{"compound": "Fe2Se3", "space_group": "C2/m", "method": "r²SCAN", "plasma frequency [eV]": 0.96, "rms Fermi velocity [×10⁵ m/s]": 1.97, "resistivity times mean free path [×10⁻¹⁶ Ω m²]": 116, "lowest plasma frequency [eV]": 0.81, "highest plasma frequency [eV]": 1.16, "resistivity times mean free path along best axis [×10⁻¹⁶ Ω m²]": 79.1}
{"compound": "Cs2PuO2Br4", "space_group": "C2/m", "method": "r²SCAN+rVV10 shifted to the HSE06 gap", "refractive index at long wavelengths": 1.85, "electronic permittivity": 3.43, "refractive index at 589 nm": 2.05, "birefringence at long wavelengths": 0.091, "birefringence at 589 nm": 0.276, "onset of direct absorption at 1 per μm [eV]": 2.15}
{"compound": "MgHf2In", "space_group": "Fm-3m", "method": "r²SCAN", "density [g/cm³]": 9.807, "mean distance to the nearest neighbour [Å]": 3.010, "lattice constant a [Å]": 6.952, "mean distance from the Hf site to its 8 nearest neighbours [Å]": 3.010}
{"compound": "Y2ZrPt9", "space_group": "P4/mmm", "method": "r²SCAN", "bulk modulus [GPa]": 201}
{"compound": "Ca4Co2NiC5", "space_group": "C2/m", "method": "r²SCAN", "computed band gap [eV]": 0.00}
{"compound": "L12-ordered CoPt3", "method": "PBEsol", "isotropic shear modulus [GPa]": 108, "isotropic Young's modulus [GPa]": 285, "isotropic Poisson's ratio": 0.322, "elastic constant C11 [GPa]": 370, "elastic constant C12 [GPa]": 214, "elastic constant C13 [GPa]": 214, "observed": "C11 297 GPa (L12 ordered (Cu3Au type), single crystal, 300 K, inelastic neutron scattering)"}
{"compound": "C10H18Br2N4S2Sn", "space_group": "P-1", "system": "at 1 GPa", "method": "rVV10", "lowest optical phonon at the zone centre (negative if imaginary) [cm⁻¹]": 42.49}
{"compound": "CsRbLi4F6", "space_group": "Cmmm", "method": "PBEsol", "static permittivity": 10.1}